Calculated properties

Calculations on ScCd2Zn (Fm-3m) with PET-MAD-S 1.6 (machine-learned potential) (remark: without LO-TO splitting) yield a maximum zone-center phonon frequency (no LO-TO splitting) of 219 cm^-1. With r2SCAN+D3(BJ)-ATM, we obtain for MgCdZnMoO6 (R3) (remark: without LO-TO splitting) a maximum zone-center phonon frequency (no LO-TO splitting) of 805 cm^-1. Calculations on La2AuO4 (I4/mmm) with r²SCAN (remark: has imaginary modes; without LO-TO splitting) yield a maximum zone-center phonon frequency (no LO-TO splitting) of 585 cm^-1. With r²SCAN, we obtain for ZrTaFe2 (P4/mmm) (remark: without LO-TO splitting) a maximum zone-center phonon frequency (no LO-TO splitting) of 239 cm^-1. In the lab, unstrained Si3N4 (P31c) shows a highest zone-centre phonon of 1034 cm⁻¹ (powder, Raman spectroscopy at room temperature). With PBEsol, we obtain for alpha-Si3N4 (P31c) (+4.5% shear strain between [0001] and [11-20]) (remark: without LO-TO splitting) a maximum zone-center phonon frequency (no LO-TO splitting) of 1014 cm^-1. Calculations on Sr2Y2O5 (C2/m) (at the lattice parameters of Sr2Sc2O5) with MACE-MPA-0 (machine-learned potential) (remark: without LO-TO splitting) yield a maximum zone-center phonon frequency (no LO-TO splitting) of 680 cm^-1. With MEAM (force field), we obtain for Mn3FeNi2 (P4/mmm) (-3% biaxial strain in the (110) plane) (remark: without LO-TO splitting) a maximum zone-center phonon frequency (no LO-TO splitting) of 346 cm^-1. Calculations on KZn(CO3)F (P-6c2) with r²SCAN (remark: without LO-TO splitting) yield a maximum zone-center phonon frequency (no LO-TO splitting) of 1451 cm^-1. Calculations on In7RhGeO8 (F-43m) with r²SCAN (remark: without LO-TO splitting) yield a maximum zone-center phonon frequency (no LO-TO splitting) of 712 cm^-1. Calculations on In4AsP3 (Cm) (at the lattice parameters of In4SbP3) with r²SCAN (remark: without LO-TO splitting) yield a maximum zone-center phonon frequency (no LO-TO splitting) of 299 cm^-1. Calculations on ottemannite (tin sesquisulfide) (Pnma) (+1.5% [010] uniaxial strain) with PET-MAD-S 1.6 (machine-learned potential) (remark: without LO-TO splitting) yield a maximum zone-center phonon frequency (no LO-TO splitting) of 322 cm^-1. In the lab, Cr2S3 (R-3) shows a highest zone-centre phonon of 363.5 cm⁻¹ (powder, Raman). With PBEsol, we obtain for Cr2S3 (chromium(III) sulfide) (R-3c) (remark: without LO-TO splitting) a maximum zone-center phonon frequency (no LO-TO splitting) of 365 cm^-1. In the lab, SiO2 (P42/mnm) shows a highest zone-centre phonon of 966.2 cm⁻¹ (Raman). With N12, we obtain for SiO2 (C2) (remark: without LO-TO splitting) a maximum zone-center phonon frequency (no LO-TO splitting) of 1247 cm^-1. Calculations on BaSiF6 (barium hexafluorosilicate) (R-3m) (+3% [0001] uniaxial strain) with HSE06 (remark: without LO-TO splitting) yield a maximum zone-center phonon frequency (no LO-TO splitting) of 715 cm^-1. With r²SCAN, we obtain for VO2F (vanadium dioxyfluoride) (Cc) (remark: without LO-TO splitting) a maximum zone-center phonon frequency (no LO-TO splitting) of 1047 cm^-1. With BLYP, we obtain for ZrRhP (F-43m) (remark: without LO-TO splitting) a maximum zone-center phonon frequency (no LO-TO splitting) of 230 cm^-1. As measured, MgS (Fm-3m) has a highest zone-centre phonon of 240 cm⁻¹ (infrared spectroscopy). With PET-MAD-S 1.6+D3(BJ) (machine-learned potential), we obtain for MgS (magnesium sulfide) (F-43m) (remark: without LO-TO splitting) a maximum zone-center phonon frequency (no LO-TO splitting) of 345 cm^-1. With HISS, we obtain for RbBrF2 (R-3m) (-1.5% biaxial strain in the (0001) plane) (remark: without LO-TO splitting) a maximum zone-center phonon frequency (no LO-TO splitting) of 494 cm^-1. Calculations on InGaN2 (R-3m) (P = 3 GPa) with r²SCAN (remark: without LO-TO splitting) yield a maximum zone-center phonon frequency (no LO-TO splitting) of 603 cm^-1. With LDA, we obtain for AgHg2InS4 (I-42m) (uniaxial ε_[001] = +3%, ε_⊥ = 0) (remark: without LO-TO splitting) a maximum zone-center phonon frequency (no LO-TO splitting) of 299 cm^-1. With PBEsol, we obtain for Cu2ZnSnSeTe3 (Cm) (remark: without LO-TO splitting) a maximum zone-center phonon frequency (no LO-TO splitting) of 204 cm^-1. Calculations on Hf2WAg (P4/mmm) with PET-MAD-S 1.6 (machine-learned potential) (remark: without LO-TO splitting) yield a maximum zone-center phonon frequency (no LO-TO splitting) of 173 cm^-1. With PET-OMat-S (machine-learned potential), we obtain for LiZrIrGe (F-43m) (remark: without LO-TO splitting) a maximum zone-center phonon frequency (no LO-TO splitting) of 382 cm^-1. With r²SCAN, we obtain for LiPdGaF6 (P-31c) (remark: without LO-TO splitting) a maximum zone-center phonon frequency (no LO-TO splitting) of 579 cm^-1. Calculations on Zn2GaPN4 (I-4) ((001) in-plane biaxial strain of +3%, no out-of-plane cell relaxation) with HSE06 (remark: without LO-TO splitting) yield a maximum zone-center phonon frequency (no LO-TO splitting) of 853 cm^-1. Calculations on LaNi2B2C (I4/mmm) with r²SCAN (remark: without LO-TO splitting) yield a maximum zone-center phonon frequency (no LO-TO splitting) of 1258 cm^-1. Calculations on Sr2ZnO2Cl2 (C2/m) with MACE-MPA-0 (machine-learned potential) (remark: without LO-TO splitting) yield a maximum zone-center phonon frequency (no LO-TO splitting) of 673 cm^-1. Calculations on BaMgZn2F8 (P-1) with r²SCAN (remark: without LO-TO splitting) yield a maximum zone-center phonon frequency (no LO-TO splitting) of 508 cm^-1. With PBEsol, we obtain for Cs4Cu3Ag (Pmm2) (remark: without LO-TO splitting) a maximum zone-center phonon frequency (no LO-TO splitting) of 222 cm^-1. Calculations on NiTaF6 (Fm-3m) with MACE-MPA-0 (machine-learned potential) (remark: without LO-TO splitting) yield a maximum zone-center phonon frequency (no LO-TO splitting) of 560 cm^-1. Calculations on InGa5PAs5 (Pmm2) with PBEsol (remark: without LO-TO splitting) yield a maximum zone-center phonon frequency (no LO-TO splitting) of 343 cm^-1. With EAM (force field), we obtain for hexagonal close-packed titanium ((10-10) in-plane biaxial strain of +2.4%, no out-of-plane cell relaxation) (remark: without LO-TO splitting) a maximum zone-center phonon frequency (no LO-TO splitting) of 284 cm^-1.